compound  space group  case  expt.  functional  remark  result
InAl2C  R-3m  -  -  DFT (LDA)  -  N(E) within ~0.2 eV of EF 0.136 states/eV per atom
NbMoIrPt  Pmmm, orthorhombic  -  -  DFT-r2SCAN  -  EFG Vzz (Nb) -1.06 ×10²¹ V/m²; Nb NQCC (absolute value) 8.22 MHz; highest-frequency Nb NQR line 1.37 MHz
MoN  P6₃/mmc, hexagonal  -  MoN (P63mc): volume 10.01 Å³/atom (diffraction)  DFT-r2SCAN  -  V/N 10.0 Å³ per atom
YMgScSe₄  Imma, orthorhombic  -  -  r2SCAN+rVV10  -  distance to the convex hull 13 meV per atom; E_coh 4.92 eV per atom; density 4.29 g/cm³
cubic Y2O3  Ia-3  Ca on Y's site next to Ca on Y's site  -  DFT-HSE06  the host may rearrange around Ca_Y–Ca_Y(+1); the host may rearrange around Ca_Y(+1)  pair binding energy ((Ca(Y)-Ca(Y))• formed from Ca(Y)× + Ca(Y)•, > 0 is attractive) 0.70 eV
CaPdUSe3  P21/m  -  -  DFT-r2SCAN  -  V/N 24.6 Å³ per atom
KBe₄P₃  P4/mmm, tetragonal  -  -  DFT-HSE06  -  computed min. direct gap 1.65 eV
Ga₂Al₅N₇  C2/m, monoclinic  -  -  DFT-r2SCAN  -  me* 0.42 m_0
Cs3SbS4  Pnma  -  -  r2SCAN+rVV10  -  shear modulus G 7.5 GPa; modulus of elasticity in tension 19.6 GPa; transverse contraction ratio 0.31; density 3.77 g/cm³; bulk modulus B 17.3 GPa; universal anisotropy index A^U 0.12
HgCd3Cl8  R-3m  Li on Hg's site  -  r2SCAN+rVV10 with HSE06 band edges  further charges may be stable  acceptor ionization energy (0/−1) 1.20 eV; Ec − ε(0/−1) 2.58 eV
Sc₉ZrIn₂  P4/mmm, tetragonal  -  -  DFT-r2SCAN  -  occupation n_5p per In atom 2.9; barycentre of the filled part of the In 5p band referenced to the Fermi energy -1.90 eV
ZnSnAs₂  R3m, rhombohedral  Mössbauer signal from 119Sn nuclei  -  r2SCAN+rVV10  -  Sn isomer shift relative to CaSnO₃ or SnO₂ 1.88 mm/s; Sn quadrupole splitting 0.86 mm/s; EFG Vzz (Sn) -10.3 ×10²¹ V/m²; asymmetry parameter η of the Sn EFG tensor 0.00
Pd₄CuAgAu₂  P4/mmm, tetragonal  -  -  DFT-r2SCAN  -  interband contribution to ε2 at 3 eV 11; interband contribution to ε2 at 5 eV 5.2
LiBH4  Pnma  -  -  DFT-r2SCAN  -  EFG Vzz (Li) 0.032 ×10²¹ V/m²; asymmetry parameter η of the Li EFG tensor 0.60; Li NQCC (absolute value) 0.031 MHz; highest-frequency Li NQR line 0.016 MHz; EFG Vzz (B) 0.123 ×10²¹ V/m²; asymmetry parameter η of the B EFG tensor 0.10
Hf2Ti3C4  C2/m  B substituting for C (next to 1 Hf and 5 Ti), 1 in 12  -  DFT-r2SCAN  -  lattice constant a 10.36 Å; b-axis length 3.158 Å; lattice parameter c 7.713 Å; average distance from the dopant site to its 6 nearest neighbors 2.234 Å; volume change per atom 0.909 %
RuSbP  Pmn2₁, orthorhombic  -  -  r2SCAN with spin–orbit coupling  The undoped crystal's own electrons and holes change the coefficient by 10 μV/K or more up to 10¹⁸ per cm³ at 300 K, up to 10²⁰ at 600 K and up to 10²⁰ at 900 K, and the second set's often at heavier doping and lower temperature too. Those values hang on the gap, and on giving electrons and holes the same relaxation time. r2SCAN usually makes a gap too narrow. HSE06 gives these bands a gap of 0.61 eV  Seebeck coefficient Sa of the undoped material at room temperature -108 μV/K; Seebeck coefficient Sa of the undoped material at 600 K -93 μV/K; Seebeck coefficient Sa of the undoped material at 900 K -76 μV/K; b-axis Seebeck coefficient αb (undoped, T = 300 K) -167 μV/K; b-axis Seebeck coefficient αb (undoped, T = 600 K) -91 μV/K; b-axis Seebeck coefficient αb (undoped, T = 900 K) -52 μV/K